DFT results

CsCuCl2 (cesium copper chloride) (#63) was studied in r2SCAN+rVV10, where its holes' distance to the next band at their edge equals 0.11 eV, its electrons' least distance to the next band, among the states near their edge equals 1.21 eV, its holes' least distance to the next band, among the states near their edge equals 0.02 eV, its distance from the electrons' edge to the other spin's equals 0.00 eV and its distance from the holes' edge to the other spin's equals 0.00 eV.
Tl2AlF5 (thallium aluminum fluoride) (#63) was studied in DFT (PBE), where its computed band gap equals 4.09 eV.
ThTe3 (thorium telluride) (#11) was studied in r2SCAN+rVV10, where its volume equals 35.7 Å³/atom.
AlPO4 (#82) was studied in DFT (r2SCAN), where its density equals 2.20 g/cm³, its energy above competing phases equals 7 meV/atom and its cohesive energy equals 5.91 eV/atom. When AlPO4 (berlinite, P3121) is measured, the density is 2.64 g/cm³.
W2NCl8 (#2) was studied in r2SCAN+U+rVV10 (remark: the magnetic order is undecided), where its net magnetic moment equals 0.09 μB/atom.
Within DFT (r2SCAN), Gd6Hg2N (P4/mmm) is found to have a density of 9.86 g/cm³, a cohesive energy of 3.93 eV/atom and a states at Fermi level of 0.95 per eV per atom.
Li2Si6O13 (#9) was studied in r2SCAN+rVV10 (remark: without LO-TO splitting), where its highest zone-center phonon frequency equals 1261 cm-1.
Within r2SCAN+rVV10, HgAgAsSe3 (#9) is found to have a volume of 24.6 Å³/atom.
Within MACE-MPA-0+D3(BJ) (machine-learned potential), BiSb3S6 (#8) is found to have a bulk modulus of 31 GPa.
TaNb2Te4 (P21/m) was studied in r2SCAN+rVV10, where its density equals 8.03 g/cm³, its energy above competing phases equals 16 meV/atom, its cohesive energy equals 5.05 eV/atom and its states at Fermi level equals 0.44 per eV per atom.
InCl3 (C2/m) was studied in optB86b-vdW, where its density equals 3.44 g/cm³. Experiment gives it a density of 3.46 g/cm³ (298 K).
SmPO4 (P6222) was studied in DFT (r2SCAN), where its density equals 4.53 g/cm³ and its energy above competing phases equals 28 meV/atom.
Within DFT (r2SCAN), intermetallic Ca4Mn (#164) is found to have a largest atomic moment of 4.32 μB, a magnetisation of 0.00 T, a size of the spin polarisation at Fermi level of 0.0 % and a lead of parallel spins over the best other order of -52.6 meV per magnetic atom.
Within DFT (r2SCAN), intermetallic Ru3Al (#225) is found to have a density of states within about 0.2 eV of the Fermi level of 0.848 states/eV per atom, a mean Fermi velocity of 2.613 10⁵ m/s, a spin polarisation near the Fermi level of 50.68 % and a largest spin moment on one atom of 1.617 μB.
intermetallic GdCu4Al (#65) was studied in DFT (r2SCAN), where its net magnetic moment equals 0.00 μB/atom.
Cs2NaP (cesium sodium phosphide) (#194) was studied in LAK, where its net magnetic moment equals 0.00 μB/atom.
CaAl2Si2-type Mg2BaAs2 (#164) was studied in DFT (PBEsol) (remark: without LO-TO splitting), where its highest zone-center phonon frequency equals 266 cm-1.
HfZrPdN (hafnium zirconium palladium nitride) (#63) was studied in DFT (r2SCAN), where its net magnetic moment equals 0.00 μB/atom.
Within DFT (r2SCAN), L10 CrPd (P4/mmm) is found to have a density of 9.03 g/cm³, an energy above competing phases of -32 meV/atom, a cohesive energy of 3.94 eV/atom and a states at Fermi level of 1.00 per eV per atom.
rock-salt SrTe (#225) was studied in GW (G0W0@PBE), where its computed band gap equals 2.84 eV. In experiments on it, the smallest direct gap is 3.6 eV (optical spectroscopy).
tetragonal TiPbO3 (under biaxial strain of -1% in the (001) plane) was studied in PET-MAD-S 1.6 (machine-learned potential), where its energy relative to the unstrained cell equals 0.893 meV/atom and its mean in-plane stress, positive in tension equals -0.999 GPa.
Within hybrid DFT (HSE06), sinoite (Si2N2O) is found to have a computed smallest direct gap of 6.449 eV.
K2PdAs2 (potassium palladium arsenide) (#63) was studied in r2SCAN+rVV10, where its volume equals 27.4 Å³/atom.
Li3B4C4 (P-6m2) was studied in r2SCAN+rVV10, where its formation energy equals -0.29 eV/atom.
BaPdH3 (barium palladium hydride) (#221) was studied in DFT (PBEsol), where its net magnetic moment equals 0.00 μB/atom.
Within r2SCAN+U, K2MgCoF6 (potassium magnesium cobalt fluoride) (#123) is found to have a density of 3.51 g/cm³ and an energy above competing phases of 2 meV/atom.
RbYO2 (R-3m) was studied in DFT (r2SCAN), where its net magnetic moment equals 0.00 μB/atom.
Within DFT (PBEsol), HfZrC2 (P4/mmm) is found to have a phonon-limited resistivity at 300 K of 15.7 μΩ cm.
4H-Ag was studied in DFT (PBEsol), where its density of states within about 0.2 eV of the Fermi level equals 0.273 states/eV per atom, its mean Fermi velocity equals 13.58 10⁵ m/s, its shear modulus (Hill average) equals 35.39 GPa, its Young's modulus (Hill average) equals 96.57 GPa, its elastic constant C11 equals 169.1 GPa and its elastic constant C12 equals 103.2 GPa. As measured, Ag (Fm-3m) has a Young's modulus of 83 GPa (bulk reference value). As measured, Ag (fcc, Fm-3m) has a shear modulus of 30.3 GPa.
InGa3Se3S (P3m1) was studied in hybrid DFT (HSE06), where its computed widest gap near the Fermi level equals 1.693 eV and its computed gap between filled and empty levels equals 1.693 eV.
Li2Ni3RuO8 (R-3) was studied in DFT (r2SCAN), where its computed band gap equals 0.34 eV.
RbKPdTe2 (Imm2) was studied in DFT (r2SCAN), where its electronic permittivity equals 6.65.